First-principles data

alpha-PbO2-type germanium dioxide, at 300 K | r²SCAN | phonon thermal conductivity 29 W/m-K | monoisotopic lattice thermal conductivity 30 W/m-K | lattice thermal conductivity including grain-boundary scattering (100 nm grains) 15 W/m-K | lattice contribution to the thermal diffusivity 9.3 mm²/s | ρc_v 3.07 MJ/(m³ K) | anharmonic phonon linewidth as a percentage of phonon frequency (weighted by heat capacity) 0.87; vs expt.: GeO2 (P42/mnm): thermal conductivity 52.9 W/(m K) (film, 1100 nm, along c, 300 K, time-domain thermoreflectance)
Ca2Ga2O2Se3 in No. 164, at 600 K | r2SCAN+rVV10 | phonon thermal conductivity along the a axis 5.3 W/m-K | lattice thermal conductivity κl in the b direction 5.3 W/m-K | c-axis phonon thermal conductivity kph 0.65 W/m-K
Au2InTe3 in No. 9, at 300 K | r2SCAN+rVV10 (remark: metallic, and in good metals electrons carry most of the heat; the lattice part leaves out scattering by electrons, so may be too high) | phonon thermal conductivity along the a axis 0.95 W/m-K | lattice thermal conductivity κl in the b direction 0.83 W/m-K | c-axis phonon thermal conductivity kph 0.92 W/m-K
cesium magnesium chloride (CsMgCl3) in No. 194, at 300 K | r2SCAN+rVV10 | phonon thermal conductivity along the a axis 0.66 W/m-K | lattice thermal conductivity κl in the b direction 0.66 W/m-K | c-axis phonon thermal conductivity kph 4.0 W/m-K
BiInS in No. 12, at 600 K | r2SCAN+rVV10 | phonon thermal conductivity along the a axis 0.66 W/m-K | lattice thermal conductivity κl in the b direction 2.8 W/m-K | c-axis phonon thermal conductivity kph 0.94 W/m-K
yttrium oxyorthogermanate (Y2GeO5) in No. 15, at 600 K | r²SCAN | phonon thermal conductivity along the a axis 2.0 W/m-K | lattice thermal conductivity κl in the b direction 2.0 W/m-K | c-axis phonon thermal conductivity kph 1.9 W/m-K
Ba2SrS3 in No. 164, at 300 K | r2SCAN+rVV10 | phonon thermal conductivity 5.0 W/m-K | monoisotopic lattice thermal conductivity 5.0 W/m-K | lattice thermal conductivity including grain-boundary scattering (100 nm grains) 2.9 W/m-K | lattice contribution to the thermal diffusivity 3.9 mm²/s | ρc_v 1.29 MJ/(m³ K) | anharmonic phonon linewidth as a percentage of phonon frequency (weighted by heat capacity) 1.8
MgZn2(AsO4)2 in P21/c, at 300 K | r²SCAN | phonon thermal conductivity along the a axis 2.7 W/m-K | lattice thermal conductivity κl in the b direction 1.8 W/m-K | c-axis phonon thermal conductivity kph 2.1 W/m-K
chalcopyrite ZnGeSb2, at 600 K | r2SCAN+rVV10 | phonon thermal conductivity along the a axis 7.4 W/m-K | lattice thermal conductivity κl in the b direction 7.4 W/m-K | c-axis phonon thermal conductivity kph 7.1 W/m-K
defect chalcopyrite HgIn2Te4 in No. 82, at 300 K | r2SCAN+rVV10 | phonon thermal conductivity 1.5 W/m-K | monoisotopic lattice thermal conductivity 1.5 W/m-K | lattice thermal conductivity including grain-boundary scattering (100 nm grains) 0.93 W/m-K | lattice contribution to the thermal diffusivity 1.3 mm²/s | ρc_v 1.15 MJ/(m³ K) | anharmonic phonon linewidth as a percentage of phonon frequency (weighted by heat capacity) 1.6
Ca2NI in No. 194, at 300 K | r²SCAN | phonon thermal conductivity along the a axis 4.7 W/m-K | lattice thermal conductivity κl in the b direction 4.7 W/m-K | c-axis phonon thermal conductivity kph 3.1 W/m-K
alpha-VO(TeO3) in No. 14, at 600 K | r2SCAN+U | phonon thermal conductivity along the a axis 4.1 W/m-K | lattice thermal conductivity κl in the b direction 3.4 W/m-K | c-axis phonon thermal conductivity kph 4.0 W/m-K
KSnPS4 in P21/c, at 300 K | r²SCAN | phonon thermal conductivity along the a axis 0.42 W/m-K | lattice thermal conductivity κl in the b direction 0.48 W/m-K | c-axis phonon thermal conductivity kph 0.33 W/m-K
sodium indate (NaInO2) in No. 166, at 600 K | r²SCAN | phonon thermal conductivity along the a axis 6.3 W/m-K | lattice thermal conductivity κl in the b direction 6.3 W/m-K | c-axis phonon thermal conductivity kph 2.5 W/m-K
MgCdTe2 in No. 115, at 300 K | r2SCAN+rVV10 | phonon thermal conductivity 5.3 W/m-K | monoisotopic lattice thermal conductivity 5.4 W/m-K | lattice thermal conductivity including grain-boundary scattering (100 nm grains) 2.7 W/m-K | lattice contribution to the thermal diffusivity 4.5 mm²/s | ρc_v 1.17 MJ/(m³ K) | anharmonic phonon linewidth as a percentage of phonon frequency (weighted by heat capacity) 1.3
Mg2InPN4 in No. 31, at 300 K | r²SCAN | phonon thermal conductivity along the a axis 33 W/m-K | lattice thermal conductivity κl in the b direction 25 W/m-K | c-axis phonon thermal conductivity kph 34 W/m-K
NaSr3Gd(PO4)3F in No. 147, at 600 K | r²SCAN | phonon thermal conductivity along the a axis 0.96 W/m-K | lattice thermal conductivity κl in the b direction 0.96 W/m-K | c-axis phonon thermal conductivity kph 1.0 W/m-K
Sr3EuRhO6 in R-3c, at 300 K | r²SCAN | phonon thermal conductivity 4.4 W/m-K | monoisotopic lattice thermal conductivity 4.4 W/m-K | lattice thermal conductivity including grain-boundary scattering (100 nm grains) 3.2 W/m-K | lattice contribution to the thermal diffusivity 1.8 mm²/s | ρc_v 2.43 MJ/(m³ K) | anharmonic phonon linewidth as a percentage of phonon frequency (weighted by heat capacity) 1.9
Y2O(CN2)2 in No. 15, at 300 K | r²SCAN | phonon thermal conductivity 4.6 W/m-K | monoisotopic lattice thermal conductivity 4.6 W/m-K | lattice thermal conductivity including grain-boundary scattering (100 nm grains) 3.4 W/m-K | lattice contribution to the thermal diffusivity 1.9 mm²/s | ρc_v 2.37 MJ/(m³ K) | anharmonic phonon linewidth as a percentage of phonon frequency (weighted by heat capacity) 2.0
KNaGdTaO5 in No. 129, at 300 K | r²SCAN | phonon thermal conductivity along the a axis 2.9 W/m-K | lattice thermal conductivity κl in the b direction 2.9 W/m-K | c-axis phonon thermal conductivity kph 1.8 W/m-K
calcium magnesium metasilicate diopside, at 600 K | r²SCAN | phonon thermal conductivity along the a axis 3.6 W/m-K | lattice thermal conductivity κl in the b direction 3.2 W/m-K | c-axis phonon thermal conductivity kph 5.8 W/m-K
CaSnWO6 in P-31c, at 600 K | r²SCAN | phonon thermal conductivity 2.6 W/m-K | monoisotopic lattice thermal conductivity 2.6 W/m-K | lattice thermal conductivity including grain-boundary scattering (100 nm grains) 2.2 W/m-K | lattice contribution to the thermal diffusivity 0.91 mm²/s | ρc_v 2.86 MJ/(m³ K) | anharmonic phonon linewidth as a percentage of phonon frequency (weighted by heat capacity) 4.9
Sr2MnWO6 in No. 14, at 300 K | r2SCAN+U | phonon thermal conductivity 2.8 W/m-K | monoisotopic lattice thermal conductivity 2.8 W/m-K | lattice thermal conductivity including grain-boundary scattering (100 nm grains) 2.2 W/m-K | lattice contribution to the thermal diffusivity 1.1 mm²/s | ρc_v 2.59 MJ/(m³ K) | anharmonic phonon linewidth as a percentage of phonon frequency (weighted by heat capacity) 3.3
nickel chromite (NiCr2O4) in No. 46, at 300 K | r2SCAN+U | phonon thermal conductivity 15 W/m-K | monoisotopic lattice thermal conductivity 15 W/m-K | lattice thermal conductivity including grain-boundary scattering (100 nm grains) 9.1 W/m-K | lattice contribution to the thermal diffusivity 5.0 mm²/s | ρc_v 2.92 MJ/(m³ K) | anharmonic phonon linewidth as a percentage of phonon frequency (weighted by heat capacity) 0.76